Calculations on v_Re in lithium rhenium oxide (Li₅ReO₆) in No. 12 with r²SCAN with HSE06 band edges yield a number of unpaired electrons per defect of charge -3 of 0.00.
With r²SCAN+rVV10, we obtain for barium indium chloride (BaInCl₃) in No. 11 a b-axis hole mass m_h,b of 3.5 m_e, a m* of holes at 3° from the normal to (100) of 4.1 m_e and a valence-band hole effective mass at an angle of 3° to c of 8.9 m_e.
With r²SCAN+SOC, we obtain for CoSbS in No. 61 a r2SCAN-calculated gap including spin-orbit effects of 0.65 eV. In the lab, it shows an optical gap of 0.62 eV (roughly, below 200 K, by extrapolating the optical absorption edge, on a single crystal).
Calculations on B₄C₃ in No. 166 with DFT (r2SCAN) yield a calculated bandgap energy of 0.00 eV.
Calculations on SnSi₂Ge₃ in No. 8 (+1% biaxial strain in the (001) plane) with GFN1-xTB (tight binding) yield a strain energy per atom of 1.778 meV atom⁻¹ and an average in-plane normal stress (+ tensile, − compressive) of 1.153 GPa.
Calculations on niobium phosphide (Nb₃P₄) in No. 71 with PET-MAD-S 1.6 (machine-learned potential) (remark: doubtful: it relaxed to a cell whose proportions differ from the given one's by over 8%) yield a lowest optical phonon frequency at Γ (imaginary shown as negative) of -168.1 cm-1.
Calculations on K2MgU2Te6 in C2/m with r²SCAN+rVV10 yield a U atomic magnetic moment μ(U) of 2.22 μB.
Calculations on Sr₄BiNTe in No. 107 with r²SCAN+SOC (remark: The undoped crystal's own electrons and holes change the coefficient by 10 μV/K or more up to 10¹⁸ per cm³ at 900 K, and the second set's often at heavier doping and lower temperature too. Those values hang on the gap, and on giving electrons and holes the same relaxation time. r2SCAN usually makes a gap too narrow. HSE06 gives these bands a gap of 0.94 eV) yield a thermopower S (undoped, T = 600 K) of -181 μV/K and a thermopower S (undoped, T = 900 K) of -144 μV/K.
With DFT (r2SCAN), we obtain for TaNb3C2N2 in P-6m2 a V/N of 10.9 Å^3/atom.
With DFT (r2SCAN), we obtain for Hf2ZnC in R-3m a Bader partial charge averaged over Hf sites of 1.63 e, a Bader partial charge averaged over Zn sites of -1.04 e and a Bader partial charge averaged over C sites of -2.23 e.
Calculations on GaB₂NAs₂ in No. 156 with BLYP yield a calculated bandgap energy of 0.00 eV.
With DFT (r2SCAN), we obtain for Nd3InC in Pm-3m a shortest Nd–C distance of 2.57 angstrom and a shortest Nd–In distance of 3.63 angstrom.
With DFT (r2SCAN), we obtain for TiSi2-type TiGe₂ (011) an E_surf of 1.43 J m-2.
Calculations on scandium platinum silicide (Sc₃Pt₂Si₃) in No. 63 with DFT (r2SCAN) yield a Bader partial charge averaged over Sc sites of 1.61 e, a Bader partial charge averaged over Pt sites of -2.01 e and a Bader partial charge averaged over Si sites of -0.28 e.
With r²SCAN+D3(BJ), we obtain for 3R-WS2 in R3m (+1% uniaxial strain along [1-100]) a V/N of 18.1 Å^3/atom. In experiments on unstrained WS2 (R3m), the volume is 17.74 Å³/atom (diffraction).
With DFT (r2SCAN), we obtain for Sr₂Pt₃Al₉ intermetallic in No. 15 a plasma energy of 3.01 eV, a Fermi velocity v_F (rms) of 6.07 ×10⁵ m/s, a resistivity–mean free path product (ρλ) of 35.0 ×10⁻¹⁶ Ω m², a lowest Drude plasma frequency of 1.93 eV, a max. plasma freq. of 3.44 eV and a product of bulk resistivity and mean free path (ρ_0λ) along the optimal axis of 27.3 ×10⁻¹⁶ Ω m².